Within r2SCAN+rVV10, LiNbI₂Cl₆ (P2/m, #10) is found to have a mean atomic volume of 28.9 Å³ per atom.
Within r2SCAN, CaIn3 (Pm-3m) is found to have a mean atomic volume of 25.7 Å³ per atom.
Ba₃Ho₄O₉ (R32, #155) was studied in PBE, where its mean atomic volume equals 17.1 Å³ per atom. In the lab, Ba3Ho4O9 (R3) shows a volume of 16.86 Å³/atom (diffraction).
Within r2SCAN+rVV10, Bi2SiO4Cl2 (C2/c) is found to have a mean atomic volume of 17.4 Å³ per atom.
Within r2SCAN+U, Cs7Fe2F11 (Cmmm) is found to have a mean atomic volume of 22.0 Å³ per atom.
Within LDA, cristobalite-type BPO4 (I-4) is found to have a mean atomic volume of 10.2 Å³ per atom. Experiment gives it a volume of 10.38 Å³/atom (diffraction).
Ba7Ta6S21 (C2/c) was studied in r2SCAN, where its mean atomic volume equals 24.6 Å³ per atom.
B2 RuAl (Pm-3m) was studied in PBE, where its mean atomic volume equals 13.7 Å³ per atom. As measured, it has a volume of 13.39 Å³/atom (diffraction).
Within r2SCAN+rVV10, Ca3As2P (P-62m) is found to have a mean atomic volume of 25.2 Å³ per atom.
Within r2SCAN+rVV10, Sr₂Si₂I (P6₃/mmc, #194) is found to have a mean atomic volume of 28.2 Å³ per atom.
Ca₂Ir₃Zn₁₄ (R-3m, #166) was studied in r2SCAN, where its mean atomic volume equals 15.9 Å³ per atom.
Al₃As₂P (Cmc2₁, #36) was studied in PET-OMat-S (machine-learned potential), where its mean atomic volume equals 22.6 Å³ per atom.
Within PET-OMat-S (machine-learned potential), AlBN₂ (R3m, #160) ((0001) in-plane biaxial strain of -1.5%) is found to have a mean atomic volume of 8.1 Å³ per atom.
SnCl₄ (I4/mmm, #139) was studied in LDA, where its mean atomic volume equals 24.6 Å³ per atom.
alpha-B₂O₃ (P3₁21, #152) was studied in r2SCAN+rVV10, where its mean atomic volume equals 8.9 Å³ per atom. In experiments on it, the volume is 9.05 Å³/atom (diffraction).
Mg3TiB8 (P6/mmm) was studied in PET-OMAD-S (machine-learned potential), where its mean atomic volume equals 9.2 Å³ per atom.
Within PBE+D3(BJ), 3C-SiC ((001) in-plane biaxial strain of -0.5%) is found to have a mean atomic volume of 10.2 Å³ per atom. When unstrained SiC (F-43m) is measured, the volume is 10.35 Å³/atom (diffraction).
CsZnP (P4/nmm) was studied in r2SCAN+rVV10, where its mean atomic volume equals 25.8 Å³ per atom.
CaLuTe₂ (R-3m, #166) was studied in r2SCAN+rVV10, where its mean atomic volume equals 29.0 Å³ per atom.
Cu₂CoO₄ (P-1, #2) was studied in r2SCAN, where its mean atomic volume equals 10.3 Å³ per atom.
Ta₈GeTe (P4/nmm, #129) was studied in PBE, where its mean atomic volume equals 19.2 Å³ per atom.
KO3Br (R3m) (at 4.5 GPa) was studied in PBEsol, where its mean atomic volume equals 14.4 Å³ per atom. In the lab, KO3Br (R3m) at ambient pressure shows a volume of 16.95 Å³/atom (diffraction).
NaLi(N₃)₂ (P3m1, #156) was studied in r2SCAN, where its mean atomic volume equals 13.8 Å³ per atom.
Within PBE, ThBi (Pm-3m) is found to have a mean atomic volume of 30.7 Å³ per atom.
KLi2As (Pmmn) was studied in r2SCAN, where its mean atomic volume equals 23.3 Å³ per atom.
Within r2SCAN+rVV10, LiAuI₂ (F222, #22) is found to have a mean atomic volume of 32.6 Å³ per atom.
CsSbAsF7 (P1) was studied in PBE0, where its mean atomic volume equals 20.3 Å³ per atom.
FeO (C2/c, #15) was studied in B3LYP, where its mean atomic volume equals 10.6 Å³ per atom. In experiments on FeO (R-3m), the volume is 10.04 Å³/atom (12 K, diffraction).
MnB (I4₁/amd, #141) was studied in PBE, where its mean atomic volume equals 8.3 Å³ per atom. When MnB (Pnma) is measured, the volume is 8.58 Å³/atom (diffraction).
Fe₃VO₆ (Pna2₁, #33) was studied in r2SCAN+U, where its mean atomic volume equals 10.7 Å³ per atom.
In₄P₃As (P-4m2, #115) was studied in PBEsol, where its mean atomic volume equals 26.1 Å³ per atom.
MnNbAs₂ (P-3m1, #164) was studied in PET-OMat-S (machine-learned potential), where its mean atomic volume equals 17.0 Å³ per atom.